Simulation summary

CsVO(PO4) in #19
functional: r²SCAN+U and HSE06
band center of the strongest IR absorption: 1067 cm-1
IIR of the strongest band: 987 km/mol
ΣI_IR: 5058 km/mol
highest polar longitudinal optical phonon frequency: 1169 cm-1

Na5At4Cl in #139
functional: r²SCAN shifted to the HSE06 gap with spin–orbit coupling
theoretical absorption onset relative to the band gap: 0.08 eV
absorption threshold for vertical transitions at α = 10 μm⁻¹: 4.31 eV
direct absorption coefficient at 589 nm: 0.00 per μm
limiting efficiency of a 0.5-micrometre-thick solar cell based on the direct absorption spectrum: 7.9 %

Rb2Cu2TiS4 in #132
functional: DFT-r2SCAN
m*_DOS (electrons): 1.2 m_e
conduction band effective density of states Nc at 300 K: 3.1e+19 cm⁻³
gap to the next-higher conduction band: 0.00 eV
mh: 1.6 m_e
DOS effective mass m*_DOS (holes): 2.0 m_e
effective density of states in the valence band at 300 K: 7e+19 cm⁻³

BiSb3Se6 in #11, Se-on-Sb antisite defect (Se_Sb), on the 2e position, fractional coordinates 0.35, 0.25, 0.93
functional: DFT-HSE06
trap level Et − Ev (+/−): 0.18 eV
trap depth Ec − Et (+/−): 0.64 eV

tetradymite-type Sb2Te2Se in R-3m
functional: HSE06 with spin–orbit coupling
thermopower S (undoped, a direction, 600 K): -53 μV/K
undoped c-axis Seebeck coefficient at 600 K: 138 μV/K
undoped c-axis Seebeck coefficient at 900 K: 198 μV/K

Rb2LiAsO4 in #36
functional: DFT-r2SCAN
remark: signs depend on the cell's orientation
d31 coefficient for second-harmonic generation: 1.09 pm/V
d33 coefficient for second-harmonic generation: -0.87 pm/V
d32 coefficient for second-harmonic generation: -0.34 pm/V

cubic CsPbCl3
functional: DFT-r2SCAN
V/N: 36.6 A^3/atom
experiment: volume 35.22 Å³/atom (diffraction)

Hf2Ni12Si7 in #147
functional: DFT-r2SCAN
shortest Ni–Si distance: 2.25 Å
shortest Hf–Si distance: 2.79 Å